orthorhombic Cl7Ta3 (Cmce) by r2SCAN -> density 5.55 g/cm³, energy above competing phases 12 meV/atom, cohesive energy 4.80 eV/atom
trigonal AsPtU (P3m1) by r2SCAN -> energy of formation -1.01 eV/atom
tetragonal Al2CuIr (P4/mmm), using the NiCuAl2 cell parameters by LDA -> lowest optical phonon at the zone centre (negative if imaginary) 145.4 cm⁻¹
trigonal Ge2Sb2Te5 by r2SCAN+rVV10 -> bulk modulus 37 GPa; vs measured: bulk modulus 44 GPa (trigonal, Birch-Murnaghan fit)
D022 NbPd3 by PBEsol -> elastic constant C13 178.2 GPa, elastic constant C33 329.9 GPa, elastic constant C44 124.5 GPa, Poisson's ratio (Hill average) 0.316, longitudinal speed of sound in a polycrystal 5.588 km/s, transverse speed of sound in a polycrystal 2.899 km/s
monoclinic Ag2FeO4Zn (P2/m) by r2SCAN -> density 6.84 g/cm³, energy above competing phases -2 meV/atom, cohesive energy 3.91 eV/atom, states at Fermi level 0.12 per eV per atom
tetragonal PbTeZr (P4/nmm) by rev-vdW-DF2 -> energy of formation -0.49 eV/atom
BaZr(BO3)2 (R-3) by PET-OMAD, quasi-harmonic to first order (on a structure that the potential relaxed and DFT didn't) -> mean linear thermal expansion at 300 K by a learned potential 9.9 10⁻⁶/K, thermal expansion along a at 300 K by a learned potential -5.7 10⁻⁶/K, thermal expansion along b at 300 K by a learned potential -5.7 10⁻⁶/K, thermal expansion along c at 300 K by a learned potential 41.0 10⁻⁶/K
WC-type NbN (P-6m2) by PBEsol -> lowest optical phonon at the zone centre (negative if imaginary) 524.3 cm⁻¹
monoclinic FeO5Sr4 (P2_1/m) by r2SCAN+U -> density 4.92 g/cm³, energy above competing phases 43 meV/atom
rhombohedral Bi2CrNiO6 (R3) by r2SCAN+U -> density 8.67 g/cm³, energy above competing phases 62 meV/atom, states at Fermi level 0.25 per eV per atom
tetragonal BiCsO6Ti2 (P4/mmm) by r2SCAN+rVV10 -> calculated band gap 2.55 eV
orthorhombic CoNaO2 (Pna2_1) by r2SCAN+rVV10 -> volume 13.0 Å³/atom
cubic AcBr6Cs2Li (Fm-3m) by r2SCAN, of the electrons alone -> refractive index 1.732, birefringence 0.000
rutile O2Ru, +2.25% strain along [110], no Poisson relaxation by PBEsol -> phonon-limited resistivity at 300 K 47.7 μΩ cm; vs measured: unstrained O2Ru (P42/mnm): resistivity 35 μΩ cm
hexagonal AlB4Ti (P6/mmm) by r2SCAN -> energy of formation -0.52 eV/atom
orthorhombic GdPt (Pnma), compare: elements by RPBE -> volume in RPBE 23.62 Å³ per atom, formation energy in RPBE -1.214 eV per atom, largest moment on an atom in RPBE 6.97 μB; vs measured: volume 22.25 Å³/atom (diffraction), formation enthalpy -218.6 kJ/mol, or -1.133 eV/atom (powder, direct synthesis calorimetry)
tetragonal AlBGa2N4 (P-42m) by PBEsol -> mean electron mass 0.29 m_e
A15 AuTa3 by PBEsol -> density 17.76 g/cm³, mean distance to the nearest neighbour 2.662 Å, lattice constant a 5.172 Å, mean distance from the Ta site to its 14 nearest neighbours 3.006 Å; vs measured: a = 5.22 Å (diffraction)
monoclinic La2S4Sn (Cc) by r2SCAN+rVV10 -> lowest optical vibration at Γ 37 cm⁻¹, highest vibration at Γ, with the longitudinal shift 303 cm⁻¹
orthorhombic CClLa2N3 (Cmmm) by r2SCAN -> volume 18.2 Å³/atom; vs measured: volume 18.23 Å³/atom (293 K, diffraction)
monoclinic FeHO4P (P2_1) by r2SCAN+U -> energy of formation -1.95 eV/atom
hexagonal Au2Ga2Sb (P6_3/mmc) by r2SCAN -> density 10.38 g/cm³, energy above competing phases 54 meV/atom, cohesive energy 3.15 eV/atom, states at Fermi level 0.34 per eV per atom
InTeI (Pmn21) by HSE06 -> calculated band gap 2.31 eV
LaCoO3 (P21/c) by r2SCAN+U -> lead of parallel spins with both orders on one structure 25.8 meV per magnetic atom, change of the lead of parallel spins for each 1% more volume 1.22 meV per magnetic atom, excess volume of parallel spins over the opposed order 0.10 %, size of the moments with parallel spins over that in the opposed order 1.02
MgZnO2 (I41/amd) by r2SCAN -> net moment 0.00 μB/atom
rhombohedral Ag2I2PbSe (R3m) by r2SCAN -> volume 32.6 Å³/atom
Tl3PbSBr3 (R3m) by optB88-vdW -> density 7.02 g/cm³
monoclinic CoF6Ni (P2/c) by r2SCAN+U -> volume 11.2 Å³/atom
rhombohedral AgBiS2 (R-3m) by PBEsol (remark: without LO-TO splitting) -> top optical phonon 251 cm-1
tetragonal GaIn2N3 (I-4m2) by PBEsol -> density 6.736 g/cm³, mean distance to the nearest neighbour 2.063 Å, lattice constant a 3.398 Å, lattice constant c 14.58 Å, mean distance from the N site to its 4 nearest neighbours 2.091 Å
triclinic MoO4Si (P-1) by r2SCAN -> density 5.26 g/cm³, energy above competing phases 208 meV/atom, cohesive energy 5.97 eV/atom